First-principles data

## intermetallic CaPdAg (Imma)
r2SCAN results
average volume per atom: 20 Å^3/atom

## Ti3C2Cl2 (R-3m)
r2SCAN results
average volume per atom: 14 Å^3/atom

## silver arsenide AgAs3 (R-3m)
optB88-vdW results
average volume per atom: 21 Å^3/atom

## hexagonal germanium(IV) oxide
r²SCAN+rVV10 results
average volume per atom: 13 Å^3/atom
measured: volume 13.54 Å³/atom (298 K, diffraction)

## intermetallic Ca2NiAu (Pmma)
r2SCAN results
average volume per atom: 24 Å^3/atom

## BaNi2V2O8 (barium nickel vanadate) (R-3)
r²SCAN+U results
average volume per atom: 13 Å^3/atom
measured: volume 12.55 Å³/atom (diffraction)

## mercury beryllium telluride HgBeTe2 (I-42d)
r2SCAN results
average volume per atom: 28 Å^3/atom

## BiMoO3 (P1)
r²SCAN+rVV10 results
average volume per atom: 15 Å^3/atom